DFT results

## orthorhombic SrAu$_2$In$_5$ in Immm, #71
r²SCAN results
states at the Fermi level per eV per atom of its element (Sr 4d): 0.26
states at the Fermi level per eV per atom of its element (Au 5d): 0.078
states at the Fermi level per eV per atom of its element (In 5s): 0.11
states at the Fermi level per eV per atom of its element (In 5p): 0.29

## monoclinic Hf$_3$FeSi$_3$ in C2/m, #12
r²SCAN results
net magnetic moment: 0.00 μB per atom

## Ag2RhF8 in C2/m
r²SCAN results
field gradient Vzz (Ag): -14.2 ×10²¹ V/m²
field gradient's asymmetry (Ag): 0.99
field gradient Vzz (Rh): -16.2 ×10²¹ V/m²
field gradient's asymmetry (Rh): 0.69

## monoclinic Hf$_2$IrZn in P2$_1$/m, #11
r²SCAN results
states at the Fermi level per eV per atom of its element (Hf 5d): 0.55
states at the Fermi level per eV per atom of its element (Ir 5d): 0.17
states at the Fermi level per eV per atom of its element (Zn 3d): 0.015

## orthorhombic CdZnSe$_2$ in Pmn2$_1$, #31, Se antisite on the Cd site (Se$_{Cd}$)
r2SCAN+rVV10 with HSE06 band edges results
remark: further charges may be stable
emission width at 300 K (hole capture at charge -2): 0.38 eV

## trigonal RbCaMn$_2$Br$_8$ in P$\bar{3}$, #147
r2SCAN+U+rVV10 results
net magnetic moment: 0.75 μB per atom

## KNaTe in Pnma, Na vacancy, in the growth that favours it most
r2SCAN+rVV10 with HSE06 band edges results
remark: further charges may be stable
formation energy with Fermi level in mid gap: 0.14 eV

## tetragonal Sc$_4$FeAu$_3$ in P4/mmm, #123
r²SCAN results
states at the Fermi level per eV per atom of its element (Sc 3d): 0.75
states at the Fermi level per eV per atom of its element (Fe 3d): 1.71
states at the Fermi level per eV per atom of its element (Au 5d): 0.094

## Sr2NaAuO4 in P4/mmm
HSE results
formation energy: -1.82 eV per atom

## hexagonal Ti$_4$InSnC$_2$ in P$\bar{6}$m2, #187
r²SCAN results
lattice constant a: 3.148 Å
lattice constant c: 13.93 Å
density: 6.237 g/cm³
mean distance to the nearest neighbour: 2.343 Å

## monoclinic YMgRu in P2$_1$/c, #14
r²SCAN results
field gradient Vzz (Y): -5.01 ×10²¹ V/m²
field gradient's asymmetry (Y): 0.94
field gradient Vzz (Mg): 1.97 ×10²¹ V/m²
field gradient's asymmetry (Mg): 0.66
quadrupole coupling size (Mg): 9.49 MHz
highest NQR line (Mg): 2.66 MHz

## AgZn4Ga3 in C2/m
r²SCAN results
elastic constant (C46): -0.5 GPa

## tetragonal dibarium magnesium disilicate, O vacancy (V$_{O}$), Wyckoff 4e, x = 0.36, y = 0.86, z = 0.75
r2SCAN with HSE06 band edges results
remark: further charges may be stable
zero phonon line (hole capture at charge 0): 3.14 eV
relaxation energy (hole capture at charge 0): 1.26 eV
mean phonon energy (hole capture at charge 0): 72 meV
lower bound on the Huang Rhys factor (hole capture at charge 0): 17.5
classical barrier to nonradiative capture (hole capture at charge 0): 0.70 eV
emission peak if radiative (hole capture at charge 0): 1.88 eV

## trigonal Tl$_2$CuVCl$_6$ in P$\bar{3}$m1, #164
r2SCAN+U+rVV10 results
field gradient Vzz (Tl): 1.74 ×10²¹ V/m²
field gradient's asymmetry (Tl): 0.00
field gradient Vzz (Cu): 6.44 ×10²¹ V/m²
field gradient's asymmetry (Cu): 0.00
quadrupole coupling size (Cu): 34.3 MHz
highest NQR line (Cu): 17.1 MHz

## Pm-3n W(100) on P21 HfZrO4(001) [ferroelectric hafnia (100)]
r2SCAN+rVV10 results
shortest distance across: 1.99 Å
interface dipole: 0.94 eV

## rhombohedral CdZn$_3$O$_4$ in R$\bar{3}$m, #166
PBEsol0 results
remark: doubtful
calculated smallest direct gap: 2.631 eV
experiment: CdZn3O4 (alloy, P63mc): band gap 2.46 eV (film, near-band-edge luminescence)